Computed values

AgBiO2 (silver bismuth oxide) [P21/m, monoclinic], 300 K; r²SCAN+rVV10; third- to second-order force ratio F3/F2 in percent at classical thermal displacements 18; percent 4-phonon contribution to τ⁻¹ of heat-carrying phonons 12; coherences' conductivity κC as a percentage of total lattice thermal conductivity 5
cubic PbTiO3(100) on top of In2Si2O7(110); r²SCAN+rVV10; work of separation W_sep 1.34 J/m^2; shortest nearest-neighbour distance across the interface 2.06 angstrom
Na3Ta2NbN6 (sodium tantalum niobium nitride) [C2/m, monoclinic]; r2SCAN; heat of formation -1.1 eV/atom
Y-Ta-Fe compound YTaFe4 [F-43m, cubic]; r2SCAN; number of 4d electrons per yttrium atom in filled states 2.5; occupied Y 4d band center relative to the Fermi level -2.49 eV; number of 5d electrons per tantalum atom in filled states 3.9; occupied Ta 5d band center relative to the Fermi level -2.33 eV; number of 3d electrons per iron atom in filled states 6.7; occupied Fe 3d band center relative to the Fermi level -2.53 eV
AlZnON [Pca21, orthorhombic], electron carriers; HSE06+SOC; (S²σ/τ)_max at T = 300 K 2.2 ×10¹⁰ W/(m K² s); (S²σ/τ)_max at T = 600 K 6.2 ×10¹⁰ W/(m K² s); (S²σ/τ)_max at T = 900 K 11 ×10¹⁰ W/(m K² s)
wurtz-stannite GaCd2AgS4; vdW-DF3-opt2; atomic volume 23 A^3/atom [measured: volume = 23.30 Å³/atom (293 K, diffraction)]
Al(110) on top of AgGaS2(101); r²SCAN+rVV10 (remark: this method failed a lab check: work of separation); work of separation W_sep 1.38 J/m^2
Ga5Cu2O2N [C2/m, monoclinic]; r2SCAN; atomic volume 13 A^3/atom
MgHfF6 (magnesium hafnium fluoride) [R-3, rhombohedral]; r2SCAN; number of 5d electrons per hafnium atom in filled states 1.4; Hf 5d-band center vs. VBM (occupied states) -2.20 eV; number of 2p electrons per fluorine atom in filled states 5.6; F 2p-band center vs. VBM (occupied states) -1.26 eV
Ca-Pd-Zn-Ga compound CaPd4ZnGa2 [R-3m, rhombohedral]; r2SCAN; EFG Vzz (Ca) -1.88 ×10²¹ V/m²; (Vxx − Vyy)/Vzz at the Ca site 0.00; size of the Ca NMR quadrupolar coupling CQ 1.86 MHz; highest Ca NQR frequency 0.398 MHz; EFG Vzz (Zn) -1.65 ×10²¹ V/m²; (Vxx − Vyy)/Vzz at the Zn site 0.00
KAgC2 (potassium silver carbide) [P42/mmc, tetragonal]; r2SCAN; atomic volume 25 A^3/atom
Cs3SiF7 [P4/mbm, tetragonal], p-type carriers; r²SCAN+SOC; thermoelectric power at 600 K and a carrier density of 1e+18 cm⁻³ 837 uV/K; thermoelectric power at 600 K and a carrier density of 1e+19 cm⁻³ 638 uV/K; thermoelectric power at 600 K and a carrier density of 1e+20 cm⁻³ 440 uV/K; thermoelectric power at 600 K and a carrier density of 1e+21 cm⁻³ 239 uV/K
NdTe(100) on top of Cd2GeAs4(001); r²SCAN+rVV10 (remark: this method failed a lab check: work of separation); work of separation W_sep 0.84 J/m^2
Sr3SnS4 (strontium tin sulfide) [Pmm2, orthorhombic]; r²SCAN+rVV10; atomic volume 27 A^3/atom
MgHf2O5 (magnesium hafnium oxide) [Cmcm, orthorhombic], Mg interstitial (Mg_i); r²SCAN with HSE06 band edges (remark: further charges may be stable); emission FWHM at 300 K for hole capture in charge state 0 0.69 eV
Dy-Ni-Al compound DyNiAl2 [Cmcm, orthorhombic]; r2SCAN; size of the Al NMR quadrupolar coupling CQ 7.77 MHz; highest Al NQR frequency 2.32 MHz
Ca2SnS4 [Pnma], at 300 K; r²SCAN+rVV10; lattice thermal conductivity κL in the a direction 2.6 W/(m·K); lattice thermal conductivity κl in the b direction 3.8 W/(m·K); lattice thermal conductivity κl in the c direction 4.3 W/(m·K)
GeS2 [P42/nmc, tetragonal], As dopant on a Ge site (As_Ge); HSE06; (0/+1) thermodynamic transition level above the valence band edge 1.27 eV; (0/+1) thermodynamic transition level below the conduction band edge 1.00 eV; (-1/0) thermodynamic transition level above the valence band edge 1.40 eV; (-1/0) thermodynamic transition level below the conduction band edge 0.87 eV
BaMn6O12 [C2/m]; r²SCAN+U; ΔE to next VB (same spin) 0.00 eV
In2O3 (indium oxide) [C2/m, monoclinic], at 4 gigapascals; PET-OMAD-S (machine-learned potential); atomic volume 12 A^3/atom [measured: In2O3 (R-3c) at ambient pressure: volume = 12.61 Å³/atom (diffraction)]
TlCr2Te4 (thallium chromium telluride) [R-3m, rhombohedral]; r²SCAN+rVV10; magnetic moment per atom 0.0 Bohr magnetons per atom
TaVMoFe [F-43m]; r2SCAN; magnetic moment per atom 0.2 Bohr magnetons per atom
Y2RhIrAl [Imm2]; r2SCAN; 400–700 nm absorption cross section per volume of a sphere in water in the small-particle limit 15 μm²/μm³; 700–1350 nm absorption cross section per volume of a sphere in water in the small-particle limit 5.9 μm²/μm³
Zr-Au-Ga compound ZrAu2Ga [Fm-3m, cubic]; rev-vdW-DF2; calculated band-gap energy 0.0 eV